First-principles data

[r2SCAN] Yb2Cu2Al [Immm]: absorption cross section per unit volume of a small sphere in water from 400 to 700 nm = 26 μm²/μm³, absorption cross section per unit volume of a small sphere in water from 700 to 1350 nm = 3.7 μm²/μm³
[r2SCAN+rVV10] Rb3Dy3US8 [R-3m]: net magnetic moment excluding 4f moments = 0.00 μB per formula unit
[r2SCAN] SrPdO3 [P6_3mc]: electron DOS mass m_de = 7.4 m_e, conduction band effective density of states N_c at 300 K = 5.1e+20 cm⁻³, energy offset of the second conduction band from the first = 0.00 eV, effective mass of holes = 2.8 m_e, m_h* (DOS) = 5.8 m_e, effective density of states for holes at T = 300 K = 3.5e+20 cm⁻³
[r2SCAN+rVV10] C8H6Cl2O4 [Pnma], small hole polaron: polaron self-trapping energy = 0.10 eV, energy level above the valence band maximum = 0.39 eV, energy cost of the lattice distortion = 0.29 eV
[HSE06 with spin–orbit coupling] AgInP2Se6 [P-31c]: undoped Seebeck coefficient at 900 K in the density-of-states scattering model = -758 uV/K
[r2SCAN] NaInCl3 [R3]: mean atomic volume = 27 Å³/atom
[r2SCAN] Hf2ZrZn [P4mm]: CIELAB lightness L* = 81, CIE a* = -3, CIELAB b* (+ yellow, − blue) = 14, colour coordinate C* (CIELAB) = 14
[r2SCAN] CaPt4Ag [F-43m]: mean atomic volume = 18 Å³/atom
[rVV10] C4H6N4O4 [R-3], P = 2 GPa: mean atomic volume = 8 Å³/atom [experiment: C4H6N4O4 (R-3) at ambient pressure: volume 9.41 Å³/atom (293 K, diffraction)]
[r2SCAN with HSE06's shift] As13Ge10Te77 glass (remark: a learned potential made the glass): refractive index at 1550 nm = 4.579
[r2SCAN] HoHg2 [P6/mmm]: CIELAB lightness L* = 77, CIE a* = 2, CIELAB b* (+ yellow, − blue) = 6, colour coordinate C* (CIELAB) = 7
[HSE06 with spin–orbit coupling] Rb2Au3Tl [Pmma], electrons as charge carriers: S at carrier concentration 1e+18 cm⁻³ and T = 600 K = -8 uV/K, S at carrier concentration 1e+19 cm⁻³ and T = 600 K = -8 uV/K, S at carrier concentration 1e+20 cm⁻³ and T = 600 K = -11 uV/K, S at carrier concentration 1e+21 cm⁻³ and T = 600 K = -35 uV/K
[PBEsol] SrCu4Sb2 [R-3m]: softest optical mode frequency at q = 0 (negative if unstable) = 11.75 1/cm
[r2SCAN with HSE06 band edges] CdGeAsP [Cc], In-on-Cd substitution (In_Cd), under the most favorable growth conditions for the defect (remark: further charges may be stable): formation energy (charge +1, Fermi level at VBM) = -0.29 eV, formation energy (charge 0, Fermi level at VBM) = 0.73 eV
[r2SCAN+rVV10] CaSbAs [Cmcm]: plasma energy = 5.03 eV, root-mean-square Fermi velocity = 8.92 ×10⁵ m/s, figure of merit ρ_0λ = 19.9 ×10⁻¹⁶ Ω m², ħω_p,min = 1.45 eV, highest plasma frequency ω_p in any direction = 6.08 eV, ρ × λ (best axis) = 13.7 ×10⁻¹⁶ Ω m²
[r2SCAN with HSE06 band edges] TiAl2/Si (100) (remark: this method failed its lab check): n-type SBH = 0.23 eV, p-type SBH = 0.89 eV